{"formula": "Zn2InGaO5 (P63/mmc)", "source": "measured", "electron mass [m_e]": 0.2}